crystal	space group	case	theory	remark	result	lab value
YSc	Pnma	-	r²SCAN	-	Fermi-level density of states 0.87 per eV per atom	-
Ba5Zn	P4/mmm	-	r²SCAN	-	average volume of barium atoms by Bader partitioning 56.9 Å3; average volume of zinc atoms by Bader partitioning 46.4 Å3	-
NbAsO4	Pna21	-	r²SCAN	-	bulk modulus B 66 GPa	-
Sc5AsSe4	Immm	-	HSE06	-	calculated energy band gap 0.0 eV	-
SrCaNCl	P-6m2	-	r²SCAN+D4	-	static k value 13	-
CeMgTeO6	P-31c	-	r²SCAN	-	formation energy relative to the convex hull 15 meV per atom; cohesive energy Ec 5.18 eV atom⁻¹; density 5.68 g/cm3; formation enthalpy with spin-orbit coupling -2.401 eV atom⁻¹	-
Li4Ca3Si2N6	C2/m	electrons in the conduction band	r²SCAN + spin-orbit coupling	-	thermopower at 600 K for a doping level of 1e+18 cm⁻³ -586 uV/K; thermopower at 600 K for a doping level of 1e+19 cm⁻³ -388 uV/K; thermopower at 600 K for a doping level of 1e+20 cm⁻³ -197 uV/K; thermopower at 600 K for a doping level of 1e+21 cm⁻³ -55 uV/K	-
Zn2CrO4	Imma	-	HSE06	-	largest magnitude of the magnetisation integrated over one Cr-centred atomic sphere 1.76 Bohr magnetons	-
LiMnCl4	P-1	-	HSE06	-	calculated energy band gap 2.4 eV	-
SrNi2Te3O8Cl2	P21/c	-	r²SCAN+U+rVV10	-	Vzz(Sr) 3.70 ×10²¹ V/m²; quadrupole asymmetry parameter for strontium 0.64; magnitude of e²qQ/h at the Sr site 27.3 MHz; highest zero-field quadrupole resonance frequency of the Sr nuclei 4.39 MHz	-
Tl2SiF6	P-3m1	(10-12) surface	r²SCAN+rVV10	-	γ_surf 0.3 J/m²	-
klockmannite CuSe	-	-	HSE06	-	formation energy per atom -0.2 eV atom⁻¹	formation enthalpy = -33.5 kJ/mol (powder, 298.15 K, EMF)
Cd3(CO3)(SeO3)(OH)2	Pnma	-	r²SCAN+rVV10	-	Vzz(Se) -34.9 ×10²¹ V/m²; quadrupole asymmetry parameter for selenium 0.04	-
Co (0001)/baddeleyite-type ZrO2 (−111) interface	-	-	r²SCAN+rVV10	this method failed a lab check: a work of adhesion's change between two substrates	W_sep 1.41 J/m²; adhesion energy Wad (capped at twice the metal's surface energy) 1.41 J/m²; angle of contact 117 deg	Co on ZrO2: work of adhesion = 0.95 J/m² (liquid metal)
CsKNbCl6	P-31c	-	r²SCAN+rVV10 shifted to the HSE06 gap	-	RI (long-wavelength limit) 1.69; electronic dielectric constant 2.87; refractive index at 589 nm 1.68; Δn(λ → ∞) 0.018; Δn at 589 nm 0.045; direct absorption onset at α = 1 μm⁻¹ 1.76 eV	-
ordered Ga0.875Al0.125S	P3m1	-	r²SCAN+D3(BJ)	-	volume 22 Å³/atom	-